Simulation summary

## ordered Cd0.5Hg0.5Se (P-4m2, #115)
DFT (PBEsol) results
mode-averaged Grüneisen parameter at T = 300 K: 0.318
CP(T = 300 K): 48.38 J/(mol K)
entropy at 298.15 K: 93.36 J/(mol K)

## Ag3Sn (Pm-3m, #221)
DFT (PBEsol) results
frequency of the lowest Γ-point optical mode (negative values denote imaginary frequencies): 89.40 cm⁻¹
average linear CTE at 300 K: 20.65 10⁻⁶/K
mode-averaged Grüneisen parameter at T = 300 K: 2.777
CP(T = 300 K): 103.84 J/(mol K)
entropy at 298.15 K: 184.44 J/(mol K)
measured: Ag3Sn (Pmmn): linear thermal expansion coefficient 22.2 10⁻⁶/K (289 to 509 K), standard entropy 187.5 J/(mol K) (298.15 K, solid-state EMF at 327-427 K)

## AlB2-type VB2 (P6/mmm)
DFT (PBEsol) results
average linear CTE at 300 K: 5.380 10⁻⁶/K
mode-averaged Grüneisen parameter at T = 300 K: 1.465
CP(T = 300 K): 45.57 J/(mol K)
entropy at 298.15 K: 30.69 J/(mol K)
measured: linear thermal expansion coefficient 7.6 10⁻⁶/K (300 to 1300 K), heat capacity 48.6 J/(mol K) (hexagonal), standard entropy 30.12 J/(mol K) (298.15 K)

## Al4NbCN4 (P3m1, #156)
PBEsol, quasi-harmonic to first order, at constant pressure, with the electrons' part, if any results
heat capacity at constant pressure at 300 K by PBEsol: 163 J/(mol K)

## ordered Cd0.5Zn0.5Se0.5Te0.5 (R3m, #160)
DFT (PBEsol) results
frequency of the lowest Γ-point optical mode (negative values denote imaginary frequencies): 35.00 cm⁻¹
average linear CTE at 300 K: 7.471 10⁻⁶/K
mode-averaged Grüneisen parameter at T = 300 K: 0.756
CP(T = 300 K): 48.50 J/(mol K)
entropy at 298.15 K: 85.52 J/(mol K)

## Ru2Pt (P-3m1, #164)
DFT (PBEsol) results
entropy at 298.15 K: 98.16 J/(mol K)

## Ni5SiSe2 (I4/mmm, #139)
r²SCAN+rVV10, harmonic results
ratio of the frequencies just above and just below the lowest phonon gap in r2SCAN (1 for a gapless spectrum): 1
vibrational zero-point energy at the r²SCAN level: 39.5 meV per atom
entropy of lattice vibrations at 298 K at the r2SCAN level: 222.4 J/(mol K)

## NaCl-type BaSe
DFT (PBEsol) results
average linear CTE at 300 K: 13.88 10⁻⁶/K
mode-averaged Grüneisen parameter at T = 300 K: 1.452
CP(T = 300 K): 49.82 J/(mol K)
entropy at 298.15 K: 91.26 J/(mol K)
measured: standard entropy 89.6 J/(mol K) (298 K)

## AgZn3 (P6_3/mmc, #194)
PBEsol, quasi-harmonic to first order, at constant pressure results
heat capacity at constant pressure at 300 K by PBEsol: 102.0 J/(mol K)

## rhombohedral Bi, under 2 GPa
PET-OMAD-S (machine-learned potential) results
frequency of the lowest Γ-point optical mode (negative values denote imaginary frequencies): 55.25 cm⁻¹
average linear CTE at 300 K: 7.158 10⁻⁶/K
mode-averaged Grüneisen parameter at T = 300 K: 0.761
CP(T = 300 K): 24.77 J/(mol K)
entropy at 298.15 K: 53.83 J/(mol K)
measured: Bi (R-3m) at ambient pressure: linear thermal expansion coefficient 13.5 10⁻⁶/K, Grüneisen parameter 1.1, heat capacity 25.5 J/(mol K) (298.15 K, evaluated compilation), standard entropy 56.7 J/(mol K) (298.15 K, evaluated compilation)

## ε-FeSi (P2_13, #198), under 16 GPa
PET-OMAD-S (machine-learned potential) results
frequency of the lowest Γ-point optical mode (negative values denote imaginary frequencies): 218.3 cm⁻¹
average linear CTE at 300 K: 6.466 10⁻⁶/K
mode-averaged Grüneisen parameter at T = 300 K: 1.719
CP(T = 300 K): 40.78 J/(mol K)
entropy at 298.15 K: 35.34 J/(mol K)
measured: FeSi (P213) at ambient pressure: linear thermal expansion coefficient 13 10⁻⁶/K (298 K), heat capacity 11.4 cal/(mol K) (298 K), standard entropy 11 cal/(mol K) (298 K)

## SrZn2As2 (P-3m1, #164)
DFT (PBEsol) results
entropy at 298.15 K: 187.40 J/(mol K)

## ScYAlN3 (P3m1, #156)
PET-OMAD-S (machine-learned potential) results
frequency of the lowest Γ-point optical mode (negative values denote imaginary frequencies): 142.0 cm⁻¹
average linear CTE at 300 K: 9.068 10⁻⁶/K
linear thermal expansion coefficient perpendicular to the c axis at 300 K: 10.10 10⁻⁶/K
linear thermal expansivity along c at 300 K: 6.997 10⁻⁶/K
mode-averaged Grüneisen parameter at T = 300 K: 1.875
CP(T = 300 K): 116.82 J/(mol K)

## Tl2SrF4 (I4/mmm, #139)
a learned potential, harmonic, at constant volume, on a structure that the potential relaxed and DFT didn't results
MLIP harmonic CV(298 K): 163.1 J/(mol K)

## Au3InSb2 (P-62m)
a learned potential, harmonic, at constant volume, on a structure that the potential relaxed and DFT didn't results
MLIP harmonic CV(298 K): 147.0 J/(mol K)

## cooperite (PtS), under 7.5 GPa
PET-OMAD-S (machine-learned potential) results
entropy at 298.15 K: 57.42 J/(mol K)
measured: PtS (cooperite, P42/mmc) at ambient pressure: standard entropy 55.1 J/(mol K) (298.15 K)